DFT results

FeNbTe3 [No. 11] by Boltzmann equation in r2SCAN+rVV10 → share of the lattice thermal conductivity that is tunnelling between modes at 300 K by the Boltzmann equation in r2SCAN 1.60 %, mean width of the phonons, as a share of their frequency, in r2SCAN with dispersion forces at 300 K 1.2 %
ZrPd6Te [No. 123] by DFT (r2SCAN) → mean Bader basin volume (Zr) 12.3 Å³, mean Bader basin volume (Pd) 16.5 Å³, mean Bader basin volume (Te) 20.2 Å³
ZnNi(CN)4 [P42/mcm], electrons by HSE06 with spin–orbit coupling → highest power factor over relaxation time (300 K) 9.5 ×10¹⁰ W/(m K² s), highest power factor over relaxation time (600 K) 14 ×10¹⁰ W/(m K² s), highest power factor over relaxation time (900 K) 17 ×10¹⁰ W/(m K² s)
TaIrGe [P-6m2] by mBEEF → formation energy -0.6 eV/atom
Sc2HfAu3 [No. 65] by DFT (r2SCAN) → field gradient Vzz (Sc) 0.41 ×10²¹ V/m², field gradient's asymmetry (Sc) 0.87, quadrupole coupling size (Sc) 2.18 MHz, highest NQR line (Sc) 0.429 MHz, field gradient Vzz (Hf) -5.42 ×10²¹ V/m²
Ba2SmUS6 [P21/c] by r2SCAN+rVV10 (remark: 4f levels left out) → energy above hull 0.0 meV/atom, density 5.10 g/cm³, net moment without 4f moments 0.00 μB per formula unit
Ti3Co2Cu [No. 123], +3% biaxial strain in the (001) plane, other dimensions held by DFT (LDA) → density of states within about 0.2 eV of the Fermi level 1.258 states/eV per atom, largest spin moment on one atom 0.000 μB
In2Al2BP5 [Cm], -1.2% biaxial strain in the (010) plane by hybrid DFT (HSE06) → longest distance from B to its first shell of neighbours 2.195 Å, strain normal to the (010) plane 0.823 %
HfZrO4 [Pc], Al on Hf's site next to Y on Hf's site, an ordered alloy by PBE0 (remark: the host may rearrange around Al_Hf–Y_Hf(0)) → binding energy (positive if they attract) (Al_Hf(0) + Y_Hf(0) → Al_Hf–Y_Hf(0)) 1.34 eV
ZrPt9In2 [No. 123] by DFT (r2SCAN) → mean Bader charge (Zr) 1.96 e, mean Bader charge (Pt) -0.47 e, mean Bader charge (In) 1.12 e
SrAg2CrF8 [P2/m] by r2SCAN+U → magnetisation 0.14 T, spin polarisation at Fermi level 100 %
(110) Ba5Pd3 surface [No. 12] by DFT (r2SCAN) → work function 2.2 eV
In5Ga6Sn [No. 12] by DFT (r2SCAN) → interband ε2 (3 eV) 5.6, interband ε2 (5 eV) 1.2
Cs3AgSe [No. 11] by r2SCAN+rVV10 shifted to the HSE06 gap → refractive index at long wavelengths 3.51, electronic permittivity 12.3, refractive index at 589 nm 1.95, birefringence at long wavelengths 2.218, birefringence at 589 nm 1.428, onset of direct absorption at 1 per μm 0.37 eV
BaAs2O6 [P-31m], electrons by r2SCAN with spin–orbit coupling → Seebeck coefficient at 600 K (doping 1e+18 per cm³) -492 μV/K, Seebeck coefficient at 600 K (doping 1e+19 per cm³) -296 μV/K, Seebeck coefficient at 600 K (doping 1e+20 per cm³) -124 μV/K
BaSr3Si8 [No. 155] by DFT (r2SCAN) → density 3.623 g/cm³, mean distance to the nearest neighbour 2.691 Å, lattice constant a 9.344 Å, lattice constant c 11.36 Å, mean distance from Ba to its 8 nearest neighbours 3.352 Å, mean distance from Sr to its 8 nearest neighbours 3.308 Å
Ba2Hf3O8 [No. 12] by Boltzmann equation in r2SCAN → share of the lattice thermal conductivity that is tunnelling between modes at 300 K by the Boltzmann equation in r2SCAN 4.89 %, ratio of the best direction's lattice thermal conductivity to the worst's at 300 K by the Boltzmann equation in r2SCAN 1.76, lattice thermal conductivity in its worst direction at 300 K by the Boltzmann equation in r2SCAN 3.98 W/(m K), mean width of the phonons, as a share of their frequency, at 300 K by the Boltzmann equation in r2SCAN 2.19 %, mean lattice thermal conductivity in r2SCAN at 300 K 5.5 W/(m K)
InSb(P2O7)2 [No. 33] by DFT (r2SCAN) → mean Bader charge (In) 2.20 e, mean Bader charge (Sb) 3.29 e, mean Bader charge (P) 3.91 e, mean Bader charge (O) -1.51 e
CuGaBr4 [No. 112] by r2SCAN+rVV10 → band centre from the valence band top (filled shells, Br 4p) -3.35 eV
La2AsSb [No. 166] by DFT (PBEsol) → lattice constant a 4.426 Å, lattice constant c 21.88 Å, density 6.369 g/cm³, mean distance to the nearest neighbour 3.108 Å
As2Se3 (arsenic triselenide) [No. 62], arsenic interstitial (As_i) by r2SCAN+rVV10 with HSE06 band edges (remark: further charges may be stable; The perfect crystal gains by a distortion that a defect or a carrier set off in another calculation, so it is probably unstable at 0 K, and these numbers are for the undistorted form) → transition level above valence band (+3/+1) 0.86 eV, transition level below conduction band (+3/+1) 0.41 eV
Pd4Pt5Al4 [No. 87] by DFT (r2SCAN) → interband ε2 (3 eV) 10, interband ε2 (5 eV) 6.0
La2Si3O9 [P63/m] by DFT (r2SCAN) → volume 14 Å³/atom
GeS2 [I-42d], +1.5% uniaxial strain along [001] by SCAN → calculated smallest direct gap 3.090 eV
MgGa2GeN4 [No. 62] by DFT (r2SCAN) → magnetic moment 0.0 μB/atom
rhombohedral PrZnPO, at 300 K by DFT (r2SCAN) → lattice thermal conductivity within one 100 nm grain (a) 6.4 W/(m K), lattice thermal conductivity within one 100 nm grain (b) 6.4 W/(m K), lattice thermal conductivity within one 100 nm grain (c) 2.7 W/(m K)
Cd2Hg2ZnSe5 [No. 160], +2.4% biaxial strain in the (10-10) plane by DFT (r2SCAN) → lowest optical phonon at the zone centre (negative if imaginary) 18.93 cm⁻¹
Au5In4 [No. 12] by DFT (r2SCAN) → states at the Fermi level 0.27 per eV per atom
ZrO2 [Pca21] by evGW0 from r2SCAN → least direct gap by evGW0 6.20 eV [experimental value: ZrO2 (monoclinic, P21/c): smallest direct gap 5.3 eV (electron energy loss spectroscopy)]
LaScAu4 [No. 123] by DFT (r2SCAN) → field gradient Vzz (La) -5.94 ×10²¹ V/m², field gradient's asymmetry (La) 0.00, quadrupole coupling size (La) 29.6 MHz, highest NQR line (La) 6.34 MHz, field gradient Vzz (Sc) -0.83 ×10²¹ V/m², field gradient's asymmetry (Sc) 0.00
BaLaNiNbO6 [No. 1] by r2SCAN+U → Neel temperature 21 K, mean field temperature 27 K, Curie Weiss temperature -29 K, magnon bandwidth 7.5 meV, fastest magnon speed 5.5 km/s, slowest magnon speed 4.1 km/s
La2SnO2S3 [No. 62], n-type carriers by r2SCAN with spin–orbit coupling → Seebeck coefficient at 300 K (doping 1e+18 per cm³) -419 μV/K, Seebeck coefficient at 300 K (doping 1e+19 per cm³) -228 μV/K, Seebeck coefficient at 300 K (doping 1e+20 per cm³) -75 μV/K, Seebeck coefficient at 300 K (doping 1e+21 per cm³) -49 μV/K